| Formula | Space group | System | experimental value | Functional | Result |
|---|---|---|---|---|---|
| Na₂Li₃IrO₆ | C2/m | - | - | r2SCAN | electrons per atom (filled shells, Ir 5d) 5.9; band centre from the Fermi level (filled shells, Ir 5d) -5.70 eV; electrons per atom (filled shells, O 2p) 5.0; band centre from the Fermi level (filled shells, O 2p) -2.53 eV |
| Fm-3m LiCl(100) on F-43m GaP(100) | - | - | - | r2SCAN+rVV10 | work of separation 0.258 J/m²; shortest distance across 2.51 Å; interface dipole -0.748 eV |
| NaBa₃Ti₅Ta₃O₂₁(001) surface | Cmc2₁ | - | - | r2SCAN | surface energy 1.06 J/m² |
| C₁₁H₁₀N₂O₅S | P-1 | - | - | r2SCAN+rVV10 | energy above hull 301 meV/atom; cohesive energy 4.94 eV/atom; density 1.64 g/cm³ |
| alpha-HGaO₂(010) surface | Pnma | d_slab = 7.4 Å | - | HSE06 | distance between the film's outermost nuclei 6.568 Å; shortest distance between two atoms 0.976 Å |
| HfGa₂ | I4₁/amd | - | - | r2SCAN | resistivity rise at 300 K 0.36 % per K; resistivity at 77 K 4.1 μΩ cm; resistivity of 8nm wire along best of three axes at 300 K 37 μΩ cm; current weighted mean free path at 300 K 8.2 nm; Drude lifetime at 300 K 12 fs; electronic thermal conductivity by Wiedemann Franz at 300 K 31 W/(m K) |
| CaSi2O5 | Pbam | - | CaSi2O5 (P-1): formation enthalpy = -2483 kJ/mol, or -3.217 eV per atom (by high-temperature oxide melt calorimetry) | HSE06 | formation energy -2.90 eV per atom |
| PtNiAl2 | Fm-3m | - | - | r2SCAN | bulk modulus 194 GPa |